DFT results

Calculations on a nanosheet of MoSSe (Cm, #8) (layer count 1) with PET-OMAD-S+D3(BJ) (machine-learned potential) yield a cleavage energy of 0.9 J/m².

With r2SCANh, we obtain for LiNbO3-type ZnSnO₃ (R3c, #161) a calculated band gap of 3.0 eV. Experimentally, ZnSnO3 (R3c) has a band gap of 3.4 eV.

With DFT (PBEsol), we obtain for rock-salt LuS a volume of 19 Å³ per atom. When it is measured, the volume is 19.21 Å³/atom (diffraction).

Calculations on A15 Nb₃Te with r2SCAN, from the Fermi surface yield a mean plasma frequency of 4.64 eV.

With DFT (PBE), we obtain for Li2CoSnS4 (Pc) a density of 3.09 g/cm³, an energy above competing phases of 73 meV/atom and a cohesive energy of 3.69 eV/atom. In the lab, Li2CoSnS4 (Pc) shows a density of 3.139 g/cm³ (monoclinic, calculated from X-ray cell).

Calculations on hexagonal TiB₂ (-1.2% strain applied along the [11̄00] axis) with DFT (PBEsol) yield a calculated band gap of 0.0 eV. In the lab, unstrained TiB2 (P6/mmm) shows a band gap of 0 eV (a metal, no gap).

Calculations on Rb₂TiO₃ (Cmcm, #63) with DD-r2SCANH with spin-orbit coupling yield an excess of the least direct gap over the band gap by DD-r2SCANH of 0.10 eV.

With phonons alone in PBEsol, with the spins held in order, at 300 K, we obtain for antiperovskite Fe₃PdN a phonon-limited mean free path of electrons at 300 K of 5.5 nm and a phonon-limited resistivity at 300 K of 30.99 μΩ cm.

With r2SCAN+rVV10, we obtain for Mg₃FeO₄(OH) (P3̄m1, #164) a volume of 10 Å³ per atom.

Calculations on PbZrTe (P4/nmm, #129) with DFT (r2SCAN) yield a magnetic moment of 0.0 μB per atom.

With hybrid DFT (HSE06), we obtain for BeICl (Pna2₁, #33) a calculated band gap of 5.8 eV.

Calculations on RbKTe (F4̄3m, #216) with DFT (PBEsol) yield a static dielectric constant of 6.

Calculations on Sc₂MoReC₄ (P6̄m2, #187) with DFT (PBEsol) yield a density of 8.18 g/cm³ and a states at Fermi level of 0.45 per eV per atom.

Calculations on Th(SeO₃)F₂ (P1̄, #2) with r2SCAN+rVV10 yield a density of 6.56 g/cm³, an energy above competing phases of 15 meV/atom and a cohesive energy of 5.65 eV/atom.

With PET-MAD-S 1.6 (machine-learned potential), we obtain for Nb₄Al₂CN (P3̄m1, #164) a shear modulus (Hill average) of 113.2 GPa, a Young's modulus (Hill average) of 280.4 GPa, an elastic constant C11 of 313.9 GPa, an elastic constant C12 of 102.4 GPa, an elastic constant C13 of 120.7 GPa and an elastic constant C33 of 295.4 GPa.

Calculations on α-Sn (+2% strain applied along the [111] axis) with PW91+SOC yield a density of states within about 0.2 eV of the Fermi level of 0.076 states/eV per atom.

Calculations on Tl₃AsSe₃ (R3m, #160) with GLLB-SC (remark: doubtful) yield a hole mass (harmonic mean over directions) of 0.487 m_e.

Calculations on SrPb (P4/mmm, #123) with DFT (PBEsol) yield a transverse speed of sound in a polycrystal of 1.653 km/s and an elastic Debye temperature of 170.9 K.

With DFT (r2SCAN), we obtain for NaSb₃O₈ (I222, #23) a density of 6.08 g/cm³, an energy above competing phases of 112 meV/atom and a cohesive energy of 4.11 eV/atom.

With DFT (r2SCAN), we obtain for MgPd₅P (P4/mmm, #123) a volume of 15 Å³ per atom.

With PBEsol, Reuss's bound at 300 K, we obtain for BaSiN₂ (Cmce, #64) a Reuss bulk modulus at 300 K by PBEsol of 94.2 GPa.

With DFT (r2SCAN), we obtain for V4C2N (P63/mmc) a volume of 10 Å³ per atom.

Calculations on BaAg₂Te₂ (C2/m, #12) with DFT (r2SCAN) yield a volume of 31 Å³ per atom.

Calculations on PbBi₂O₆ (P3̄1m, #162) with r2SCAN+rVV10 yield a volume of 16 Å³ per atom.